DFT results

Within DFT-PBEsol, rock-salt ScP (remark: doubtful) is found to have a room-temperature resistivity of 12.1 uOhm cm. Within DFT-r2SCAN, Cu6AlSn [Pmm2, orthorhombic] is found to have a room-temperature resistivity of 5.6 uOhm cm. hcp Sc [P63/mmc] was studied in DFT-r2SCAN, where its room-temperature resistivity equals 57.1 uOhm cm. Experiment gives it a resistivity of 61 μΩ cm (hexagonal close packed, 293 K). Within DFT-PBEsol, white tin (Sn) ((001) plane strained biaxially by +4.5%) is found to have a room-temperature resistivity of 13.8 uOhm cm. Measurements on unstrained Sn (body-centered tetragonal, I41/amd) find a resistivity of 11 μΩ cm (293 K). Within DFT-PBEsol, Ta2CrOs [Fm-3m, cubic] is found to have a room-temperature resistivity of 7.9 uOhm cm. Within DFT-r2SCAN, CsCl-type RuGa (under an applied pressure of 6 GPa) is found to have a room-temperature resistivity of 9.0 uOhm cm. Within DFT-r2SCAN, AlB2-type MgB2 [P6/mmm, hexagonal] (under an applied pressure of 10 GPa) is found to have a room-temperature resistivity of 5.0 uOhm cm. As measured, MgB2 (P6/mmm) at ambient pressure has a resistivity of 9.6 μΩ cm (polycrystal, 300 K). Within DFT-r2SCAN, Pt [Fm-3m, cubic] (under an applied pressure of 3 GPa) is found to have a room-temperature resistivity of 9.7 uOhm cm. Experimentally, Pt (Fm-3m) at ambient pressure has a resistivity of 10.6 μΩ cm (bulk). Lu2Ru [I4/mmm, tetragonal] was studied in DFT-r2SCAN, where its room-temperature resistivity equals 14.4 uOhm cm. ordered Nb0.5Ta0.5Mo [Cmmm, orthorhombic] was studied in DFT-PBEsol, where its room-temperature resistivity equals 5.5 uOhm cm. Within DFT-r2SCAN, Mo [Im-3m] is found to have a room-temperature resistivity of 5.4 uOhm cm. When it is measured, the resistivity is 5.17 μΩ cm (273 K). Within DFT-PBEsol, LaB6 [Pm-3m] (+3% uniaxial strain along [001], other dimensions held) is found to have a room-temperature resistivity of 8.4 uOhm cm. When unstrained LaB6 (simple cubic, CsCl-type, Pm-3m) is measured, the resistivity is 15 μΩ cm (293 K).